DFT results

According to r2SCAN with HSE06 band edges, Mg on the Cu site in CuAl₃P₂Se₂ (No. 115) (in the growth that favours it most) has a formation energy with Fermi level at valence band top (charge +1) of -0.35 eV and a formation energy with Fermi level at valence band top (charge 0) of 1.47 eV.

According to r2SCAN+rVV10, CsGdS₂ (No. 166) has an electrons per atom (filled shells, Cs 5p) of 6.0, a band centre from the valence band top (filled shells, Cs 5p) of -7.92 eV, an electrons per atom (filled shells, Gd 5d) of 1.8, an electrons per atom (filled shells, Gd 4f) of 7.1, a band centre from the valence band top (filled shells, Gd 4f) of -3.74 eV and an electrons per atom (filled shells, S 3p) of 4.9.

According to Boltzmann equation in r2SCAN, with Hg's mass set to 112.4, Hg₂BeTe₃ (No. 36) (temperature: 300, mass of: Hg, mass: 112.4) has a share of the lattice thermal conductivity that is tunnelling between modes at 300 K by the Boltzmann equation in r2SCAN, with one element's mass changed of 9.89 %, a share of the heat-carrying phonons' scattering that is by four-phonon collisions at 300 K by the Boltzmann equation in r2SCAN, with one element's mass changed of 30.4 %, a free path beyond which half of the heat is carried at 300 K by the Boltzmann equation in r2SCAN, with one element's mass changed of 65.5 nm, a lattice thermal conductivity along a at 300 K by the Boltzmann equation in r2SCAN, with one element's mass changed of 0.93 W/(m K), a lattice thermal conductivity along b at 300 K by the Boltzmann equation in r2SCAN, with one element's mass changed of 1.06 W/(m K) and a lattice thermal conductivity along c at 300 K by the Boltzmann equation in r2SCAN, with one element's mass changed of 1.17 W/(m K).

According to DFT-r2SCAN, CuMgVO₄ (No. 63) has an elastic constant (C11) of 219 GPa, an elastic constant (C12) of 75.6 GPa, an elastic constant (C13) of 68.7 GPa, an elastic constant (C22) of 215 GPa, an elastic constant (C23) of 120 GPa and an elastic constant (C33) of 213 GPa.

At the SevenNet-l3i5 (machine-learned potential) level, Sc2ZrN3 (Immm) (-1.5% uniaxial strain along [010], other dimensions held) shows a lowest optical phonon at the zone centre (negative if imaginary) of 171.4 cm⁻¹.

In the lab, Ni0.75Pt0.25 (alloy) shows a saturation moment per atom of 0.44 μB. According to DFT-r2SCAN, PtNi₃ (No. 139) has a magnetic moment of 0.7 μB per atom.

At the DFT-r2SCAN level, TaNbVW (No. 47) shows a quadrupole coupling size (Nb) of 50.4 MHz, a highest NQR line (Nb) of 8.25 MHz, a field gradient Vzz (V) of -0.89 ×10²¹ V/m², a field gradient's asymmetry (V) of 0.51, a quadrupole coupling size (V) of 1.13 MHz and a highest NQR line (V) of 0.235 MHz.

Experimentally, Be4B (P4/nmm) has a = 3.369, c = 7.05 Å (diffraction). At the rev-vdW-DF2 level, Be₄B (tetraberyllium boride) (No. 129) shows a lattice constant a of 3.340 Å and a lattice constant c of 7.001 Å.